Simulation summary

Task: estimate the PBEsol result for NaCl (at a pressure of 4 GPa) (remark: without LO-TO splitting).
Answer: top zone-centre optical mode 220 1/cm
In experiments on NaCl (Fm-3m), the highest zone-centre phonon is 164 cm⁻¹ (film, far-infrared transmission).

Task: estimate the PBEsol result for wurtzite ZnS (space group P63mc) (-0.5% uniaxial strain along [0001]) (remark: without LO-TO splitting).
Answer: top zone-centre optical mode 342 1/cm
In experiments on unstrained ZnS (F-43m), the highest zone-centre phonon is 277.5 cm⁻¹ (16 K, Raman scattering).

Task: estimate the r²SCAN+rVV10 result for TlMgCl3 (space group Pnma) (remark: without LO-TO splitting).
Answer: top zone-centre optical mode 299 1/cm

Q: What does PET-OMAD-S (machine-learned potential) give for rhombohedral MgZnSn2O6 (space group R3) (remark: without LO-TO splitting)?
A: The top zone-centre optical mode is 605 1/cm.

Task: estimate the PBEsol result for C15 LaRu2 (remark: without LO-TO splitting).
Answer: top zone-centre optical mode 239 1/cm

Q: What does r²SCAN+rVV10 give for monoclinic NaB2F7 (space group C2/c) (remark: without LO-TO splitting)?
A: The top zone-centre optical mode is 1224 1/cm.

Q: What does PBEsol give for L11 PtCu (remark: without LO-TO splitting)?
A: The top zone-centre optical mode is 247 1/cm.

Q: What does r²SCAN+rVV10 give for CaAs2O6 (space group P-31m) (remark: without LO-TO splitting)?
A: The top zone-centre optical mode is 763 1/cm.